Computed values

We ran PBEsol+DMFT on delafossite CoPdO<sub>2</sub> [R-3m] and found that its coefficient of the T-linear term in the electronic heat capacity is 1.272 mJ/(mol K²). Experimentally, it has a Sommerfeld coefficient of 1.28 mJ/(mol K²).

We ran PBEsol+DMFT on MnSiAl [P42/mmc] and found that its coefficient of the T-linear term in the electronic heat capacity is 25.650 mJ/(mol K²).

When Cr<sub>2</sub>Sr<sub>3</sub>O<sub>8</sub> [C2] is calculated with PBEsol+DMFT, the coefficient of the T-linear term in the electronic heat capacity is 75.82 mJ/(mol K²).

We ran PBEsol+DMFT on ZnRh<sub>2</sub>Ti [Fm-3m] and found that its coefficient of the T-linear term in the electronic heat capacity is 1.392 mJ/(mol K²).

We ran PBEsol+DMFT on CuSr<sub>2</sub>O<sub>2</sub>Se [P4/mmm] and found that its coefficient of the T-linear term in the electronic heat capacity is 5.208 mJ/(mol K²).

When MoZrHfTe<sub>6</sub> [P3m1] is calculated with PBEsol+DMFT, the coefficient of the T-linear term in the electronic heat capacity is 8.874 mJ/(mol K²).

When RhAl [I4<sub>1</sub>/amd] (fixed AlCu cell) is calculated with PBEsol+DMFT, the coefficient of the T-linear term in the electronic heat capacity is 3.852 mJ/(mol K²).

When HgTi [P4/nmm] is calculated with PBEsol+DMFT, the coefficient of the T-linear term in the electronic heat capacity is 9.570 mJ/(mol K²).